First-principles data

When DyTc2 (P63/mmc) is calculated with r2SCAN, the formation energy per atom is -0.21 eV/atom. When Na<sub>3</sub>AuO<sub>2</sub> (No. 136) is calculated with HSE06, the formation energy per atom is -1.07 eV/atom. When Ca<sub>2</sub>BiInO<sub>6</sub> (No. 14) is calculated with r2SCAN, the Fröhlich α (electrons) is 2.05, the E<sub>b</sub> (electron polaron) is 106 meV, the m*<sub>pol</sub> (electron) is 0.75 mₑ and the average energy of the polar longitudinal-optic modes is 50 meV. We ran r2SCAN on a small hole polaron in Ag<sub>3</sub>NSeO<sub>3</sub> (No. 161) (remark: no self-trapped carrier was found) and found that its E<sub>ST</sub> is 0.00 eV. We ran r2SCAN on 3R-CaGe2 (R-3m) and found that its Ca-projected ⟨ω<sub>ph</sub>⟩ is 170 cm^-1 and its Ge-projected ⟨ω<sub>ph</sub>⟩ is 161 cm^-1. We ran rVV10 on Ga2S2Te (R-3m) and found that its density of states within about 0.2 eV of the Fermi energy is 0.278 states/eV per atom, its elastic tensor component C<sub>11</sub> is 98.56 GPa, its elastic tensor component C<sub>12</sub> is 49.25 GPa, its elastic tensor component C<sub>13</sub> is 20.07 GPa, its elastic tensor component C<sub>33</sub> is 42.24 GPa and its elastic tensor component C<sub>44</sub> is 0.23 GPa. We ran r2SCAN on SrRu4P3 (P4/mmm) and found that its formation energy per atom is -0.76 eV/atom. When Au<sub>2</sub>NbAl (No. 123) is calculated with r2SCAN, the V<sub>zz</sub>(Nb) is 6.00 ×10²¹ V/m², the Nb quadrupolar asymmetry parameter η<sub>Q</sub> is 0.00, the Nb quadrupolar coupling magnitude is 46.4 MHz, the highest Nb NQR frequency is 7.73 MHz, the V<sub>zz</sub>(Al) is -0.31 ×10²¹ V/m² and the Al quadrupolar asymmetry parameter η<sub>Q</sub> is 0.00. When Rb<sub>2</sub>NaAgF<sub>6</sub> (No. 225) is calculated with r2SCAN, the Rb 4p PDOS per atom integrated over occupied states is 6.0, the normalized first moment of the occupied Rb 4p projected density of states about the VBM is -7.84 eV, the Ag 4d PDOS per atom integrated over occupied states is 8.9, the normalized first moment of the occupied Ag 4d projected density of states about the VBM is -3.61 eV, the F 2p PDOS per atom integrated over occupied states is 5.7 and the normalized first moment of the occupied F 2p projected density of states about the VBM is -2.18 eV. When C<sub>14</sub>H<sub>18</sub>MgO (No. 15) is calculated with r2SCAN+rVV10, the shortest H–C distance is 1.08 Å, the shortest C–O distance is 1.46 Å and the shortest Mg–O distance is 2.08 Å. When ScCuGa<sub>2</sub> (No. 63) is calculated with r2SCAN, the real relative permittivity (n² − k²) at 633 nm is 0.25 and the imaginary permittivity ε″ at 633 nm is 19. When Mg2Ni5GaB2 (P4/mbm) is calculated with r2SCAN, the imaginary dielectric function ε<sub>2</sub> (interband only) at 0.5 eV is 61, the imaginary dielectric function ε<sub>2</sub> (interband only) at 0.75 eV is 43, the imaginary dielectric function ε<sub>2</sub> (interband only) at 1 eV is 44, the imaginary dielectric function ε<sub>2</sub> (interband only) at 1.25 eV is 29, the imaginary dielectric function ε<sub>2</sub> (interband only) at 1.5 eV is 19 and the imaginary dielectric function ε<sub>2</sub> (interband only) at 2 eV is 15. When C15H26O3S (P1) is calculated with r2SCAN+rVV10, the electron effective mass is 4.00 mₑ. We ran r2SCAN on ordered AgAlSe<sub>0.5</sub>S<sub>1.5</sub> (No. 5) and found that its V<sub>zz</sub>(Se) is -10.0 ×10²¹ V/m² and its Se quadrupolar asymmetry parameter η<sub>Q</sub> is 0.93. When Ce2AlVO6 (P21/c) is calculated with r2SCAN+U (remark: the magnetic order is undecided), the magnetization M is 0.40 μB per atom. We ran r2SCAN on SrMg<sub>6</sub>Cu<sub>6</sub> (No. 71) and found that its ρλ product along the least favorable axis is 13.1 ×10⁻¹⁶ Ω m². We ran PET-OMat-S (machine-learned potential) on ordered CaAuSb<sub>0.75</sub>As<sub>0.25</sub> (No. 44) and found that its formation energy per atom is -0.81 eV/atom. We ran MACE-MPA-0 (machine-learned potential) on Ba<sub>2</sub>AuO<sub>2</sub>Br (No. 166) and found that its frequency of the lowest Γ-point optical mode (negative values denote imaginary frequencies) is 35.20 cm^-1. When VRh<sub>2</sub>Pt (No. 38) is calculated with r2SCAN, the CIE L* is 88, the a* is -1, the color parameter b* is -1 and the metric chroma C*<sub>ab</sub> is 1. When ordered AlP<sub>0.2</sub>As<sub>0.8</sub> (No. 119) is calculated with HSE06, the theoretical energy band gap is 2.12 eV. When Ti<sub>2</sub>NbSi<sub>2</sub> (No. 127) is calculated with HSE12s+SOC, the density of states within about 0.2 eV of the Fermi energy is 0.359 states/eV per atom. We ran PET-OMAD-S (machine-learned potential) on Ru<sub>2</sub>Al<sub>3</sub> (No. 139) (-1.5% biaxial (001) strain at constant perpendicular cell length) and found that its strain energy per atom is 8.354 meV/atom and its ⟨σ<sub>∥</sub>⟩ (tension positive) is -6.893 GPa. When rock-salt InP (Fm-3m) is calculated with WC, the atomic volume is 20.5 Å^3/atom. When InP (F-43m) is measured, the volume is 25.03 Å³/atom (diffraction). We ran r2SCAN on YCu3P2 (C2/m) and found that its density of states within about 0.4 eV of the Fermi energy is 0.225 states/eV per atom.